Computed values

LiAg7 [Fm-3m] was studied in r²SCAN, where its mean atomic volume equals 17.0 Å3/atom.

Within GGA-PBEsol, Heusler LiPd2Ge is found to have a mean atomic volume of 13.4 Å3/atom.

Within r²SCAN, LuZn2SbO6 [R3] is found to have a mean atomic volume of 11.7 Å3/atom.

Within LDA, CaCuSb [P6_3/mmc] is found to have a mean atomic volume of 21.8 Å3/atom. In the lab, it shows a volume of 23.29 Å³/atom (diffraction).

Within r²SCAN, AgSnF7 [Cm] is found to have a mean atomic volume of 15.6 Å3/atom.

Pt5SnSi [P4/mmm] was studied in r²SCAN, where its mean atomic volume equals 15.9 Å3/atom.

Within r²SCAN, SrZn2Sb2 [P-3m1] is found to have a mean atomic volume of 27.2 Å3/atom. Measurements on it find a volume of 27.06 Å³/atom (diffraction).

Within r²SCAN, K2CrOsO6 [Fm-3m] is found to have a mean atomic volume of 11.4 Å3/atom.

Li3CrS2 [F-43m] was studied in r²SCAN, where its mean atomic volume equals 15.8 Å3/atom.

Ca2MgP2 [Cmc2_1] was studied in r2SCAN+rVV10, where its mean atomic volume equals 23.3 Å3/atom.

Within r2SCAN+rVV10, SrY5As4 [P-3m1] is found to have a mean atomic volume of 28.8 Å3/atom.

Within r2SCAN+rVV10, CsScTe2 [R-3m] is found to have a mean atomic volume of 35.4 Å3/atom.

TaVMoC2 [R3m] was studied in AM05, where its mean atomic volume equals 11.2 Å3/atom.

AlCu [P4/mmm] was studied in PET-MAD-S 1.6 (machine-learned potential) (remark: doubtful: it relaxed to a cell whose proportions differ from the given one's by over 8%), where its mean atomic volume equals 12.9 Å3/atom. In the lab, AlCu (C2/m) shows a volume of 14.03 Å³/atom (diffraction).

Sr2Nb5O9 [P4/mmm] was studied in r2SCAN+rVV10, where its mean atomic volume equals 12.9 Å3/atom. Measurements on Sr2Nb5O9 (P4/mmm) find a volume of 12.91 Å³/atom (293 K, diffraction).

Within r²SCAN, Y3CSb [Pm-3m] is found to have a mean atomic volume of 23.1 Å3/atom.

Within r²SCAN, Ni5Cu2 [Immm] is found to have a mean atomic volume of 10.8 Å3/atom.

Li2MgSiSe4 [P-42c] was studied in r2SCAN+rVV10, where its mean atomic volume equals 23.2 Å3/atom.

PdIn [P6/mmm] was studied in r2SCAN+rVV10, where its mean atomic volume equals 20.0 Å3/atom.

hcp osmium was studied in PET-OMAD-S (machine-learned potential), where its mean atomic volume equals 13.9 Å3/atom. Measurements on it find a volume of 13.99 Å³/atom (diffraction).

rock salt sodium chloride [Fm-3m] was studied in PBEsol+D3, where its mean atomic volume equals 21.8 Å3/atom. In the lab, it shows a volume of 22.42 Å³/atom (295 K, diffraction).

Hf3Ni4Sb4 [P-43m] was studied in r²SCAN, where its mean atomic volume equals 19.9 Å3/atom.

UMnSbN [P4/nmm] was studied in r2SCAN+rVV10, where its mean atomic volume equals 19.1 Å3/atom.

vanadium oxydichloride [Imm2] was studied in r2SCAN+rVV10, where its mean atomic volume equals 18.5 Å3/atom.

Within r²SCAN, BaPb(CO3)2 [Pmm2] is found to have a mean atomic volume of 13.2 Å3/atom.

ordered HgI0.5Br1.5 [P2_1] was studied in r2SCAN+rVV10, where its mean atomic volume equals 33.5 Å3/atom.

Al2NP [R3m] (-0.8% biaxial strain in the (0001) plane) was studied in PBE+D3(BJ), where its mean atomic volume equals 14.7 Å3/atom.

Within r²SCAN, CuNi3O4 [C2/m] is found to have a mean atomic volume of 9.2 Å3/atom.

Within GGA-PBEsol, B1 strontium oxide (at 12 GPa) is found to have a mean atomic volume of 15.3 Å3/atom. Measurements on SrO (Fm-3m) at ambient pressure find a volume of 17.18 Å³/atom (diffraction).

CaCd(SeCN)4 [I-4] was studied in r²SCAN, where its mean atomic volume equals 22.4 Å3/atom.

Within SevenNet-l3i5 (machine-learned potential), Nb3Au [Pm-3n] is found to have a mean atomic volume of 18.2 Å3/atom. When Nb3Au (Pm-3n) is measured, the volume is 17.73 Å³/atom (diffraction).

Within r2SCAN+D4, PCl4 [P1] is found to have a mean atomic volume of 29.4 Å3/atom.